bismuth disulfide (BiS2) (space group P21)
functional: r2SCAN+rVV10
switching barrier upper bound: 8.4 meV/atom
polar well depth upper bound: 8.4 meV/atom
ideal switching field upper bound: 22.2 MV/cm
non-polar reference's energy above the crystal: 8.4 meV/atom

La4PdSn3 (space group Pmm2), neutral missing Sn atom (site 3 of 3), vs. pure elements, 32 atoms/cell
functional: r2SCAN+SOC
remark: doubtful: it includes the strain energy of another functional's geometry
formation energy: 2.22 eV

Hf3NbRh2 (space group P4/mmm)
functional: r2SCAN
interband ε2 (0.5 eV): 74
interband ε2 (0.75 eV): 56
interband ε2 (1 eV): 48
interband ε2 (1.25 eV): 37
interband ε2 (1.5 eV): 30
interband ε2 (2 eV): 16

thionyl fluoride (SOF2) (space group P21/c)
functional: r2SCAN+rVV10
energy above hull: 0.0 meV/atom
cohesive energy: 3.58 eV/atom
density: 2.40 g/cm³

CCl14Zr6 (space group Cmce)
functional: r2SCAN shifted to the HSE06 gap
refractive index at 589 nm (along a): 3.44
refractive index at 589 nm (along b): 3.08
refractive index at 589 nm (along c): 3.00

Ca2Rh5InGe2 (space group P4/mbm)
functional: r2SCAN
nearest neighbours (Rh–Ge): 2.44 Å
nearest neighbours (Rh–In): 2.81 Å
nearest neighbours (Ca–Ge): 2.83 Å

Mg2Ni3Sn (space group P63/mmc)
functional: r2SCAN
theoretical band gap: 0.00 eV

KRbCdSiS4 (space group I222)
functional: GW (G0W0 from r2SCAN)
theoretical band gap: 4.69 eV

C10H16ClN3O3 (space group P-1)
functional: r2SCAN+rVV10
electrons per atom (filled shells, C 2p): 2.8
band centre from the valence band top (filled shells, C 2p): -5.52 eV
electrons per atom (filled shells, H 1s): 0.6
band centre from the valence band top (filled shells, H 1s): -6.19 eV
electrons per atom (filled shells, O 2p): 4.6
band centre from the valence band top (filled shells, O 2p): -4.12 eV

Al3Ca3PtSi2 (space group P-62m)
functional: r2SCAN
resistivity times mean free path along worst axis: 30.5 ×10⁻¹⁶ Ω m²

cuprous aluminum chloride (CuAlCl4) (space group I-4)
functional: PET-MAD-S 1.6 (machine-learned potential)
volume: 24.7 Å³/atom
experimental value: CuAlCl4 (Pna21): volume = 25.06 Å³/atom (293 K, diffraction)

MgZn2-type Re2Zr
functional: r2SCAN
elastic constant (C11): 358 GPa
elastic constant (C12): 241 GPa
elastic constant (C13): 201 GPa
elastic constant (C33): 402 GPa
elastic constant (C44): 72.0 GPa

Ca8Cu2Al (space group C2/m)
functional: r2SCAN
mean Bader charge (Ca): 1.12 e
mean Bader charge (Cu): -2.97 e
mean Bader charge (Al): -3.01 e

Ge7Sn24Te32W (space group R3m)
functional: r2SCAN+rVV10
net magnetic moment: 0.06 μB/atom

FePt (101) [P4/mmm] grown on La2SiO5 (010) [P21/c]
functional: r2SCAN+rVV10
shortest distance across: 1.94 Å
interface dipole: 1.52 eV

PdPt6Au2In3 (space group P3m1)
functional: PBEsol
density: 16.91 g/cm³
mean distance to the nearest neighbour: 2.717 Å
lattice constant a: 4.500 Å
lattice constant c: 11.29 Å
mean distance from the Pt site to its first shell of neighbours: 2.848 Å

SrPdBr5 (space group C2/c)
functional: HSE06
theoretical least direct gap: 1.10 eV

CuAl2 (110) [I4/mcm] grown on BaGeO3 (001) [P212121]
functional: r2SCAN+rVV10
remark: this method failed a lab check: work of separation
work of separation: 0.866 J/m²

chalcopyrite copper gallium selenide (space group I-42d)
functional: r2SCAN+SOC
remark: The undoped crystal's own electrons and holes change the coefficient by 10 μV/K or more up to 10¹⁸ per cm³ at 600 K and up to 10¹⁹ at 900 K, and the second set's often at heavier doping and lower temperature too. Those values, of which some even have their sign reversed, hang on the gap, and on giving electrons and holes the same relaxation time. r2SCAN usually makes a gap too narrow. HSE06 gives these bands a gap of 1.30 eV
undoped Seebeck coefficient (a, 300 K): -731 μV/K
undoped Seebeck coefficient (a, 600 K): -355 μV/K
undoped Seebeck coefficient (a, 900 K): -228 μV/K
undoped Seebeck coefficient (c, 300 K): -627 μV/K
undoped Seebeck coefficient (c, 600 K): -342 μV/K
undoped Seebeck coefficient (c, 900 K): -222 μV/K

AsRaS3 (space group P21/c)
functional: r2SCAN+rVV10
mean Bader charge (Ra): 1.58 e
mean Bader charge (As): 0.92 e
mean Bader charge (S): -0.83 e

AuCuTe (space group C2/m)
functional: r2SCAN+rVV10
volume: 21.4 Å³/atom

Co3Fe2Pt4 (space group C2/m)
functional: r2SCAN
plasma frequency: 5.12 eV
rms Fermi velocity: 4.79 ×10⁵ m/s
resistivity times mean free path: 12.7 ×10⁻¹⁶ Ω m²
lowest plasma frequency: 4.92 eV
highest plasma frequency: 5.50 eV
resistivity times mean free path along best axis: 11.2 ×10⁻¹⁶ Ω m²

Ir2YZn (space group R3m), constrained to the YCo2Zn lattice
functional: r2SCAN
lowest optical phonon at the zone centre (negative if imaginary): 98.46 cm⁻¹

Ga3IrRh2Ti3 (space group P-62m)
functional: r2SCAN
remark: metallic, and in good metals electrons carry most of the heat
bulk over shear modulus: 2.39
longitudinal sound speed: 5.57 km/s
transverse sound speed: 2.89 km/s
mean sound speed: 3.23 km/s
Debye temperature: 391 K
minimum lattice thermal conductivity: 1.0 W/(m K)